Simulation summary

Calculations on Ag$_{5}$ZnAl$_{6}$ in Cmmm with r2SCAN yield a V/N of 16 Å³/atom.
With r2SCAN+U+rVV10, we obtain for KSrCrBr$_{6}$ in P$\bar{3}$1c a V/N of 33 Å³/atom.
With HSE06+D3, we obtain for CaAgSeCl in R$\bar{3}$m (ε$_{biax}$ = +1.5% in the (0001) plane) a V/N of 25 Å³/atom.
With r2SCAN, we obtain for Na2AgPoF in P4/mmm a V/N of 21 Å³/atom.
With r2SCAN, we obtain for TiNiRh4Zn2 in P4/mmm a V/N of 13 Å³/atom.
With HSE06, we obtain for Ta4VMn5 in P4/mmm (+2% biaxial strain in the (001) plane) a V/N of 14 Å³/atom.
With r2SCAN+rVV10, we obtain for NaInI$_{4}$ in P2$_{1}$/c a V/N of 41 Å³/atom. In the lab, it shows a volume of 42.34 Å³/atom (diffraction).
Calculations on LiHf$_{2}$Cl$_{6}$ in P$\bar{3}$1m (pressurized to 0.5 GPa) with PBEsol yield a V/N of 21 Å³/atom.
With PBEsol, we obtain for LaCo$_{2}$Ga$_{2}$ in P4/nmm a V/N of 17 Å³/atom.
Calculations on Ca$_{5}$TeSe$_{3}$S in R3m with HSE06+D3 yield a V/N of 25 Å³/atom.
With r2SCAN+rVV10, we obtain for KSrP in P4/nmm a V/N of 35 Å³/atom.
Calculations on BaCa$_{3}$Ti$_{8}$F$_{40}$ in Cm with PBE0 yield a V/N of 17 Å³/atom.
With r2SCAN+U, we obtain for Ag$_{4}$Mn$_{3}$O$_{8}$ in R32 a V/N of 12 Å³/atom.
With HSE06, we obtain for rhombohedral AgBiSe$_{2}$ in R$\bar{3}$m a V/N of 25 Å³/atom. In the lab, it shows a volume of 24.77 Å³/atom (diffraction).
With r2SCAN, we obtain for Fe$_{2}$RhPd$_{2}$Pt in Pmc2$_{1}$ a V/N of 14 Å³/atom.
With PBEsol, we obtain for SrAuSi in P$\bar{6}$m2 a V/N of 24 Å³/atom.